Calculated properties

crystal & symmetry & case & theory & atomic volume [Å³/atom] & lab value \\
\hline
Zr$_2$Al$_2$SiTe & #63 & - & r2SCAN+rVV10 & 19.8 & - \\
Ba$_2$MoO$_4$ & #139 & - & r²SCAN & 15.5 & - \\
PtAg$_5$ & #123 & - & EAM (force field) & 16.4 & - \\
Sn$_3$Pb$_3$S$_2$Se$_4$ & #5 & (010) plane strained biaxially by +0.5% & GGA-PBEsol & 26.5 & - \\
LiV4Co2B12 & Immm & - & r²SCAN & 7.7 & - \\
Mo2W2S7Te & P3m1 & +0.8% uniaxial strain along [11-20] & r2SCAN+D3(BJ) & 18.8 & - \\
Cs2ZrF6 & P-3m1 & - & mBEEF & 20.4 & volume = 19.81 Å³/atom (diffraction) \\
ScRuAl$_2$ & #11 & - & r²SCAN & 16.7 & - \\